Simulation summary

According to HSE06, Pb2CaB6O12 in R-3 (-2.25% biaxial strain in the (0001) plane) has a computed smallest direct gap of 5.621 eV. At the r2SCAN0 level, ordered GaP0.5Sb0.5 in Pmc21 shows a computed smallest direct gap of 1.707 eV. According to PBEsol+D3(BJ), Sr2CaCl6 in C2/m has a computed smallest direct gap of 4.501 eV. At the r2SCAN+D3(BJ) level, PdSe2I6 in P-1 (at a pressure of 4 GPa) shows a computed smallest direct gap of 0.571 eV. At the LDA level, Pb3CdS2Se2 in R3m shows a computed smallest direct gap of 0.443 eV. At the DD-r2SCANH level, AlGaS2Se in Cmc21 shows a computed smallest direct gap of 3.777 eV. At the PBEsol level, ordered Mg0.75Zn0.25O in C2/m (at a pressure of 6 GPa) shows a computed smallest direct gap of 3.887 eV. According to TASK, Al2NP in Pmc21 (at a pressure of 4 GPa) has a computed smallest direct gap of 1.811 eV. According to rev-vdW-DF2, C4H6N4O3S2 in P-1 has a computed smallest direct gap of 3.327 eV. According to HSE06+D3(BJ), WMoS3Se in P3m1 (uniaxial strain ∥ [0001]: +1.2%) has a computed smallest direct gap of 1.461 eV. At the WC level, Pb5SnS4Se2 in P-3m1 shows a computed smallest direct gap of 0.170 eV. According to r2SCAN, Sr5CaO6 in C2/m has a computed smallest direct gap of 3.892 eV. At the HISS level, CaTlSeBr in R3m shows a computed smallest direct gap of 3.506 eV. At the HSE06 level, ordered Sn0.25Si0.25Ge0.5 in Fmm2 shows a computed smallest direct gap of 0.337 eV. At the HSE06 level, HfTiN2S in I4mm (+1% biaxial strain in the (001) plane) shows a computed smallest direct gap of 1.697 eV. According to PBE0, MgZn3S4 in P-4m2 (on the lattice of MgCd3S4) has a computed smallest direct gap of 3.366 eV. Experimentally, Zn0.75Mg0.25S (alloy, P63mc) has a band gap of 3.95 eV (film, 300 K, optical transmission). According to CAM-B3LYP, InGa3P4 in R3m has a computed smallest direct gap of 4.448 eV. According to r2SCANh, In2Ga4P3Sb3 in P3m1 has a computed smallest direct gap of 0.445 eV. At the r2SCAN+D3(BJ)+SOC level, CI3F3Si in C2/m (at a pressure of 3 GPa) shows a computed smallest direct gap of 2.734 eV. At the N12 level, Cu2InGaTe4 in I-42m ((001) plane strained biaxially by +1%) (remark: doubtful: the gap is so narrow that the bands may be crossed or inverted) shows a computed smallest direct gap of 0.018 eV. In the lab, Cu2InGaTe4 (alloy, I-42d) shows a band gap of 1.27 eV (film, optical absorption). At the DD-r2SCANH+SOC level, GaVO4 in P2/c (using the GaTaO4 cell parameters) shows a computed smallest direct gap of 3.095 eV. At the DSH level, Na3BiSe4 in I-42m shows a computed smallest direct gap of 2.531 eV. According to B3PW91, HgZnSSe in P63mc has a computed smallest direct gap of 1.449 eV. According to PBEsol, KIrS2 (11-20) in R-3m (7.4 Å thick) has a computed smallest direct gap of 0.507 eV.